{"compound": "MgSc2In", "space_group": "Pmmm", "method": "MS-B86bl", "density of states within about 0.2 eV of the Fermi energy [states/eV per atom]": 0.878}
{"compound": "CdS2Sn", "space_group": "#123", "method": "LDA (VWN)", "density of states within about 0.2 eV of the Fermi energy [states/eV per atom]": 0.181, "mean Fermi speed [10⁵ m/s]": 7.367}
{"compound": "C3Mo2NbW3", "space_group": "#156", "method": "r²SCAN-L", "density of states within about 0.2 eV of the Fermi energy [states/eV per atom]": 0.472}
{"compound": "CoPdPtSi3", "space_group": "#99", "system": "at 20 GPa", "method": "r²SCAN", "density of states within about 0.2 eV of the Fermi energy [states/eV per atom]": 0.415}
{"compound": "LaPb2", "space_group": "#141", "method": "r²SCAN", "density of states within about 0.2 eV of the Fermi energy [states/eV per atom]": 0.527}
{"compound": "B2Fe3Pt", "space_group": "#42", "system": "on the lattice of Fe3NiB2", "method": "r²SCAN", "density of states within about 0.2 eV of the Fermi energy [states/eV per atom]": 0.376, "spin polarisation in the vicinity of the Fermi level [%]": -36.08, "maximum spin magnetic moment on a single atom [μ_B]": 2.493}
{"compound": "Ag2Br6Ir", "space_group": "#225", "method": "r²SCAN", "density of states within about 0.2 eV of the Fermi energy [states/eV per atom]": 0.702}
{"compound": "As2CrZr6", "space_group": "#189", "system": "at 20 GPa", "method": "optB88-vdW", "density of states within about 0.2 eV of the Fermi energy [states/eV per atom]": 0.685}
{"compound": "RuPtPdSi3", "space_group": "P4mm", "method": "LDA", "density of states within about 0.2 eV of the Fermi energy [states/eV per atom]": 0.396}
{"compound": "N5Nb4", "space_group": "#87", "method": "LDA", "density of states within about 0.2 eV of the Fermi energy [states/eV per atom]": 0.218}
{"compound": "CHf3N3Zr", "space_group": "#221", "system": "-0.8% biaxial strain in the (110) plane", "method": "rMS-RPBEl", "density of states within about 0.2 eV of the Fermi energy [states/eV per atom]": 0.268}
{"compound": "MgPt6Ti", "space_group": "#123", "method": "vdW-DF-cx", "density of states within about 0.2 eV of the Fermi energy [states/eV per atom]": 0.654}
{"compound": "GeSiTa", "space_group": "#151", "system": "-0.8% uniaxial strain along [0001]", "method": "r²SCAN+SOC", "density of states within about 0.2 eV of the Fermi energy [states/eV per atom]": 0.318, "ΔE vs. the undeformed cell [meV per atom]": 1.281, "uniaxial stress σ (positive in tension) [GPa]": -3.591}
{"compound": "CoSiTi", "space_group": "#189", "method": "HSE", "density of states within about 0.2 eV of the Fermi energy [states/eV per atom]": 0.318}
{"compound": "O2SbTi3", "space_group": "#164", "method": "HSE", "density of states within about 0.2 eV of the Fermi energy [states/eV per atom]": 0.546}
{"compound": "BiInSn", "space_group": "#216", "system": "on the lattice of AgSnBi", "method": "OFR2", "density of states within about 0.2 eV of the Fermi energy [states/eV per atom]": 0.562, "mean Fermi speed [10⁵ m/s]": 11.41}
{"compound": "CoCu4Ti3", "space_group": "#99", "system": "+1.8% shear strain between [110] and [001]", "method": "r²SCAN", "density of states within about 0.2 eV of the Fermi energy [states/eV per atom]": 0.954, "ΔE vs. the undeformed cell [meV per atom]": 0.961, "shear component of the stress tensor [GPa]": 1.292}
{"compound": "La2Ir2Pt2P3", "space_group": "I-4m2", "system": "(100) surface, 6.1 Å film", "method": "r²SCAN", "density of states within about 0.2 eV of the Fermi energy [states/eV per atom]": 0.611}
{"compound": "TiB", "space_group": "Pnma", "method": "BEEF-vdW", "density of states within about 0.2 eV of the Fermi energy [states/eV per atom]": 0.511}
{"compound": "Cu3Pt", "space_group": "#139", "method": "r²SCAN-L", "density of states within about 0.2 eV of the Fermi energy [states/eV per atom]": 0.335, "mean Fermi speed [10⁵ m/s]": 7.376}
{"compound": "GaLa2NiSi2", "space_group": "#44", "system": "(100)-oriented surface, 6.2 Å film", "method": "HSE", "density of states within about 0.2 eV of the Fermi energy [states/eV per atom]": 0.599}
{"compound": "Sc2CuIn", "space_group": "P4/mmm", "system": "at 1 GPa", "method": "r²SCAN-L", "density of states within about 0.2 eV of the Fermi energy [states/eV per atom]": 0.763, "mean Fermi speed [10⁵ m/s]": 3.268}
{"compound": "L10 CoPt", "space_group": "P4/mmm", "experiment": "ordered moment = 1.7 μB (for Co, on a powder)", "method": "GGA-PBEsol", "density of states within about 0.2 eV of the Fermi energy [states/eV per atom]": 1.098, "mean Fermi speed [10⁵ m/s]": 3.835, "spin polarisation in the vicinity of the Fermi level [%]": -63.03, "maximum spin magnetic moment on a single atom [μ_B]": 1.846}
{"compound": "Ge3Sn4", "space_group": "#164", "method": "GGA-PBEsol", "remark": "doubtful: the average over energy may be far from the value at the Fermi level itself, and can even change the other way", "density of states within about 0.2 eV of the Fermi energy [states/eV per atom]": 0.501}
{"compound": "Cr3V", "space_group": "#71", "method": "GGA-PBEsol", "density of states within about 0.2 eV of the Fermi energy [states/eV per atom]": 0.535, "mean Fermi speed [10⁵ m/s]": 5.370, "G_VRH [GPa]": 112.0, "aggregate Young's modulus Y (VRH) [GPa]": 294.1, "Poisson's ratio (Voigt–Reuss–Hill average)": 0.312, "speed of sound (longitudinal, polycrystalline) [km/s]": 7.420}
{"compound": "Al2STe", "space_group": "#123", "system": "on the lattice of Ga2TeS", "method": "r²SCAN", "density of states within about 0.2 eV of the Fermi energy [states/eV per atom]": 0.330, "mean Fermi speed [10⁵ m/s]": 8.879}
{"compound": "Cu2MgPd3", "space_group": "#164", "method": "HSE", "density of states within about 0.2 eV of the Fermi energy [states/eV per atom]": 0.157}
{"compound": "GaY2Zn", "space_group": "#123", "method": "HSE", "density of states within about 0.2 eV of the Fermi energy [states/eV per atom]": 0.495, "mean Fermi speed [10⁵ m/s]": 4.380}
{"compound": "ZrZnPb2", "space_group": "P4/mmm", "system": "at 1.5 GPa", "method": "HSE", "density of states within about 0.2 eV of the Fermi energy [states/eV per atom]": 0.504}
{"compound": "HfVS3Te", "space_group": "P3m1", "system": "+1.5% biaxial strain in the (0001) plane", "method": "r²SCAN+rVV10", "density of states within about 0.2 eV of the Fermi energy [states/eV per atom]": 0.391, "spin polarisation in the vicinity of the Fermi level [%]": 80.94, "maximum spin magnetic moment on a single atom [μ_B]": 1.536, "ΔE vs. the undeformed cell [meV per atom]": 3.917, "average in-plane stress (σxx + σyy)/2 (tensile > 0) [GPa]": 1.962}
{"compound": "TaRuCoMg", "space_group": "F-43m", "system": "on the lattice of TaRuCoZn", "method": "GGA-PBEsol", "density of states within about 0.2 eV of the Fermi energy [states/eV per atom]": 0.173, "mean Fermi speed [10⁵ m/s]": 3.981, "maximum spin magnetic moment on a single atom [μ_B]": 0.000, "polarization-averaged intraband plasma energy [eV]": 2.155}
{"compound": "CaInSn", "space_group": "#194", "method": "GGA-PBEsol", "density of states within about 0.2 eV of the Fermi energy [states/eV per atom]": 0.371}